formula	symmetry	case	method	V/N [Å³/atom]	experiment
BiO6Sr2V	Cmc2_1	-	r2SCAN meta-GGA	17	-
B4UV	Pbam	nonmagnetic calculation	r2SCAN meta-GGA	10	-
Bi2Rh	C2/m	-	r²SCAN+rVV10	27	Bi2Rh (P21/c): volume 24.14 Å³/atom (diffraction)
PbY2O4	Fd-3m	-	r2SCAN meta-GGA	17	-
B4Fe4Zn	P-4m2	-	r2SCAN meta-GGA	9	-
NTaV	P3m1	-	PET-MAD-S 1.6 (machine-learned potential)	12	-
zinc monoxide (ZnO)	-	-0.8% biaxial strain parallel to (0001)	Tersoff (force field)	12	unstrained ZnO (P63mc): volume 11.90 Å³/atom (298 K, diffraction)
titanium(III) nitride (TiN)	-	-	r2SCAN meta-GGA	10	volume 9.51 Å³/atom (diffraction)